Computed values

formula; space group; case; theory; remark; result; experiment
Ba3CaGeN4; P212121; -; DFT-r2SCAN; -; calculated Eg 1.34 eV; -
TiPd3Au2; Cmmm; -; DFT-PBEsol; -; lowest ω_opt(Γ) (< 0 if imaginary) 88.76 cm-1; -
BaZnCr₂O₈; R-3, rhombohedral; -; DFT-r2SCAN; -; "first-neighbor distance r(Cr–O) 1.64 Å; first-neighbor distance r(Zn–O) 2.08 Å; first-neighbor distance r(Ba–O) 2.92 Å"; -
Ta₄Ru₅Ge; P4/mmm, tetragonal; -; DFT-r2SCAN; -; "Vzz(Ge) -3.92 ×10²¹ V/m²; ηQ(Ge) 0.00; abs(CQ) for Ge 18.6 MHz; frequency of the uppermost Ge NQR line 3.10 MHz"; -
Tb7RuI12; R-3; -; r²SCAN+rVV10; -; "occupation n_5d per Tb atom 2.0; occupation n_4d per Ru atom 7.2; centroid of the occupied Ru 4d PDOS (EF = 0) -2.39 eV; occupation n_5p per I atom 5.3; centroid of the occupied I 5p PDOS (EF = 0) -4.55 eV"; -
Li₄Sr₃Si₂N₆ (11-1) surface; C2/m, monoclinic; Li termination above LiSrN; DFT-r2SCAN; -; "energy of the lowest unoccupied surface state below the CBM 1.33 eV; average surface stress (fxx + fyy)/2 (positive in tension) 0.7 N/m"; -
ScSe₂; C2/m, monoclinic; for T = 600 K; DFT-r2SCAN; -; "median heat-carrier speed in the most thermally conductive direction 1.8 km/s; median relaxation time of heat-carrying phonons along the highest-κ direction 4.9 ps"; -
palmierite-type barium orthovanadate; -; -; DFT-r2SCAN; -; "optical dielectric constant 3.68; vibrational part of the static dielectric constant 15.7; optical index n 1.92; birefringence 0.011; below-bandgap Fresnel reflectance 0.099; electronic dipole polarizability 23.3 Å³ per formula unit"; -
MnAg4Au5; P4/mmm; -; r²SCAN+SOC; -; "manganese orbital moment m_orb for S ∥ c -0.004 μ_B; orbital moment per Mn atom (M ∥ a) -0.010 μ_B"; -
CaMg₅P₄; P-3m1, trigonal; for T = 300 K; DFT-r2SCAN; -; "κL,a 3.1 W/(m·K); b-axis lattice thermal conductivity 3.1 W/(m·K); κL along c 2.8 W/(m·K)"; -
Ni₂ZrSb; Pmma, orthorhombic; -; DFT-r2SCAN; the magnetic order is undecided; total magnetic moment per atom 0.10 Bohr magnetons per atom; -
Ba₂Tl₂O₅; Ima2, orthorhombic; -; DFT-PBEsol; -; volume 18.0 A^3/atom; Ba2Tl2O5 (Pnma): volume 18.17 Å³/atom (diffraction)